orthorhombic YPtIn<sub>2</sub> (Cmcm, #63); DFT (r2SCAN); field gradient Vzz (Y) 7.52 ×10²¹ V/m²; field gradient's asymmetry (Y) 0.93; field gradient Vzz (In) 7.75 ×10²¹ V/m²; field gradient's asymmetry (In) 0.03; quadrupole coupling size (In) 145 MHz; highest NQR line (In) 24.1 MHz
rhombohedral ordered In<sub>0.625</sub>Al<sub>0.375</sub>P (R3m, #160); HSEsol+SOC; volume 23.2 Å³ per atom
monoclinic K<sub>2</sub>Ni<sub>3</sub>F<sub>8</sub> (C2/m, #12); hybrid DFT (HSE06); sizes of the largest moments within atomic spheres (Ni) 1.76 μB
orthorhombic YMoN<sub>3</sub> (Pmc2<sub>1</sub>, #26); DFT (r2SCAN); non-polar reference's energy above the crystal 158 meV/atom
hexagonal Gd<sub>3</sub>CuSiS<sub>7</sub> (11-20) (P6<sub>3</sub>, #173), Gd-terminated, with GdS beneath, from the bulk band edges; hybrid DFT (HSE06); surface ionization energy 4.91 eV
monoclinic CaIn<sub>2</sub>F<sub>8</sub> (C2/m, #12), Nd incorporated on the Ca sublattice; r2SCAN with HSE06 band edges; emission width at 300 K (hole capture at charge 0) 0.87 eV
brannerite-type zinc metavanadate (100), terminated by a half layer of Zn, with O beneath, from the bulk band edges; DFT (r2SCAN); surface ionization energy 7.67 eV
orthorhombic disilicon dinitride oxide (Si<sub>2</sub>ON<sub>2</sub>) (Cmc2<sub>1</sub>, #36), vanadium incorporated on the Si sublattice; DD-RSH-CAM; transition level below conduction band (+1/0) 6.57 eV; transition level above valence band (0/-1) 3.83 eV; transition level below conduction band (0/-1) 4.30 eV; transition level above valence band (-1/-2) 7.05 eV
orthorhombic Fe<sub>2</sub>Pd<sub>3</sub>Ni<sub>3</sub> (Pmmm, #47), (001) plane strained biaxially by -2%; DFT (PBEsol); energy relative to the unstrained cell 8.809 meV/atom; mean in-plane stress, positive in tension -5.721 GPa
chalcopyrite AgInSe2 (I-42d); DFT (PBEsol); volume 27.3 Å³ per atom [experiment: volume = 27.00 Å³/atom (diffraction)]
Hf7ZrO16 (P1), neutral Hf vacancy, site 1a at 0.05 0.55 0.07, Hf-rich; DFT (r2SCAN); unrelaxed formation energy 18.75 eV; change of net moment 2 μB
hexagonal NbTcSi (P-62m, #189); DFT (r2SCAN); interband ε2 (3 eV) 29; interband ε2 (5 eV) 11